1. C₂H₈N₈O₆Sr [C2/c, no. 15]: r²SCAN+rVV10 formation energy relative to the convex hull 337 meV atom⁻¹, atomization energy per atom 4.29 eV per atom, calculated density 2.22 g/cm3
2. intermetallic La₃Ru₄Ga₄ [I4̄3m, no. 217]: r2SCAN meta-GGA mean Bader charge on lanthanum atoms 1.40 e, mean Bader charge on ruthenium atoms -0.80 e, mean Bader charge on gallium atoms -0.25 e
3. La4PtPTe2 [P2/m]: r²SCAN+rVV10 D(E_F) with spin-orbit interaction 0.65 per eV per atom
4. K₂AgCdCl₅ (potassium silver cadmium chloride) [Cmc2₁, no. 36]: r²SCAN+rVV10 electron effective mass 0.44 m_e
5. BS₂ [P2₁/c, no. 14], point defect Se(S), Wyckoff 4e, fractional coordinates (0.39, 0.74, 0.78), defect formation energy minimized over allowed chemical potentials: r²SCAN+rVV10 with HSE06 band edges formation energy at the VBM for charge state 0 0.03 eV, formation energy at the VBM for charge state -1 3.17 eV
6. CaSn2F6 [P-1]: a hybrid's calculation of manganese's light (HSE06 ΔSCF on r²SCAN+U's structure, scaled to measurement) luminescence energy of divalent manganese 2.363 eV
7. SrPbF₄ (strontium lead fluoride) [P4/mmm, no. 123]: r²SCAN shifted to the HSE06 gap refractive index in the long-wavelength limit 1.64, ion-clamped dielectric constant 2.70, refractive index at 589 nm 1.66, zero-frequency electronic birefringence Δn(0) 0.001, birefringence at 589 nm 0.002, Abbe number V_d 47
8. CsPaV₂O₇ (cesium protactinium vanadium oxide) [P4/mmm, no. 123]: r2SCAN meta-GGA net magnetization 0.0 μ_B/atom